Ca₃Zn₂Al₄(201̄) surface (C2/m), outermost layer a half-occupied layer of Ca, subsurface Zn by DFT (r2SCAN) -> Δz of surface Ca (positive away from the slab center) 0.11 Å
WV₃S₂Se₆ (P3m1), at the lattice parameters of WMo₃S₂Se₆ by MGGAC -> electronic density of states near the Fermi level (within about 0.4 eV) 0.216 states/eV per atom, degree of spin polarisation around EF -3.35 %, largest local magnetic moment (spin contribution) 1.143 μB
HfPtPd₂ (P4/mmm) by BEEF-vdW -> frequency of the lowest Γ-point optical mode (negative values denote imaginary frequencies) 99.25 cm-1
Bi₃SbTe₆ (R3m) by HSE06+D3 -> computed direct gap Eg^dir 0.51 eV, computed band gap in the presence of spin-orbit coupling 0.10 eV, ρ 7.88 g/cm³, energy relative to competing phases 1 meV per atom
ordered Cs₁.₅Rb₀.₅IrClBr₅ (Pmm2), at a pressure of 8 GPa by BEEF-vdW (remark: doubtful: the smearing may have much effect on the result) -> degree of spin polarisation around EF -25.13 %, largest local magnetic moment (spin contribution) 0.497 μB
CdB₂SiO₆ (R3̄) by hybrid DFT (HSE06) -> single-crystal elastic constant C13 95.97 GPa, single-crystal elastic constant C33 196.8 GPa, single-crystal elastic constant C44 47.63 GPa, Poisson's ratio νH in the Hill approximation 0.293, vL (polycrystal) 7.798 km/s, polycrystalline transverse sound velocity 4.221 km/s
ordered Ba₄AgAs₀.₅P₀.₅ (C2/m) by AM05 -> electronic density of states near the Fermi level (within about 0.4 eV) 1.098 states/eV per atom
BaHgPdF₆ (C2) by hybrid DFT (HSE06) -> computed direct gap Eg^dir 3.76 eV, computed band gap in the presence of spin-orbit coupling 3.46 eV, computed smallest direct gap including spin–orbit coupling (SOC) 3.71 eV
Rb₂Eu₂BiSb (P4mm) by r2SCAN+rVV10 -> net magnetic moment μ 2.33 μ_B/atom
2H delafossite YCuO₂, holes in the valence band by r2SCAN + spin-orbit coupling -> Seebeck coefficient at room temperature and a carrier concentration of 1e+18 cm⁻³ 817 μV K⁻¹, Seebeck coefficient at room temperature and a carrier concentration of 1e+19 cm⁻³ 618 μV K⁻¹, Seebeck coefficient at room temperature and a carrier concentration of 1e+20 cm⁻³ 421 μV K⁻¹, Seebeck coefficient at room temperature and a carrier concentration of 1e+21 cm⁻³ 225 μV K⁻¹
TaW₆Mo (P4/mmm) by DFT (r2SCAN) -> CIELAB lightness L* 79, a* coordinate in CIELAB color space 1, yellowness (b*) 2, CIELAB chroma C* 2
GePTe (Pnna) by r2SCAN+rVV10 -> single-layer ionization energy (IE) 5.37 eV, electron affinity of the monolayer 3.81 eV, layer thickness z_max − z_min from atomic coordinates 4.06 Å, bulk interlayer spacing 6.69 Å, shortest interlayer contact 3.74 Å
Y₂Rh₃IrSi₄ (P4̄m2), 193Ir Mössbauer effect by DFT (r2SCAN) -> Ir Mössbauer shift δ (w.r.t. Ir metal) 0.07 mm/s
Na3N (Pnma) by DFT (r2SCAN) -> CIELAB lightness L* 60, a* coordinate in CIELAB color space 0.00, yellowness (b*) -6, CIELAB chroma C* 6
Cs3SnS3 (C2/c) by r2SCAN+rVV10 -> normalized first moment of the occupied S 3p projected density of states about the VBM -1.38 eV
Ga₂AlS₄ (P3̄m1) by r2SCAN+rVV10 -> volume per atom 20.4 Å^3/atom
Ca₆Pb₂NCl (Fm3̄m) by r2SCAN+rVV10 -> formation energy relative to the convex hull 4 meV per atom, E_coh per atom 3.74 eV per atom, ρ 4.50 g/cm³, formation enthalpy with spin-orbit coupling -1.185 eV per atom
Nb₃NiC (Cmcm) by DFT (r2SCAN) -> K0 225 GPa
P₀.₈La₀.₂O₂.₃/4H-SiC gate stack by r2SCAN with hybrid band edges (remark: a learned potential made the glass) -> valence band offset (barrier for holes from 4H-SiC into P₀.₈La₀.₂O₂.₃) 1.25 eV
La₂Ir₅AlB₂ (P4/mbm) by DFT (r2SCAN) -> Fermi-level DOS including spin-orbit effects 0.27 per eV per atom, cohesive energy Ec including the spin-orbit interaction 6.17 eV per atom
amorphous Ge₃₂Te₂₀S₄₈ (at.%) by r2SCAN+rVV10 (remark: a learned potential made the glass) -> high-frequency dielectric constant 7.07, static relative permittivity 12.2
ordered Mg₀.₄Cd₀.₆Te (I4̄m2), +2.4% [100] uniaxial strain, lateral dimensions fixed by DFT (r2SCAN) -> frequency of the lowest Γ-point optical mode (negative values denote imaginary frequencies) 30.95 cm-1, ⟨ε∞⟩ 6.339, orientationally averaged refractive index in the long-wavelength limit 2.518
Na2BiAcF8 (Pmmm) by DFT (r2SCAN) -> formation energy relative to the convex hull 44 meV per atom, E_coh per atom 4.60 eV per atom, ρ 5.78 g/cm³, formation enthalpy with spin-orbit coupling -3.303 eV per atom
Ba2ScRuO6 (R-3m), on the lattice of Ba2LaRuO6 by DFT-PBEsol (remark: doubtful: differences from other cells or methods may come from unequal k-meshes, smearings or other settings) -> largest local magnetic moment (spin contribution) 1.491 μB [experiment: unstrained Ba2ScRuO6 (Fm-3m): ordered moment = 2.04 μB (for Ru, 3 K, neutron powder diffraction)]